## KNiPO4·H2O (Pmn21)
r²SCAN+U results
magnitude of the Ni quadrupole coupling constant: 4.79 MHz
highest pure quadrupole resonance frequency of nickel: 2.40 MHz
electric field gradient Vzz at H: 3.59 ×10²¹ V/m²
ηQ(H): 0.06
magnitude of the H quadrupole coupling constant: 0.248 MHz
highest pure quadrupole resonance frequency of hydrogen: 0.190 MHz

## orthorhombic SnClF (Pnma)
rev-vdW-DF2 results
volume per atom: 22.4 Å³/atom
expt.: volume = 22.59 Å³/atom (diffraction)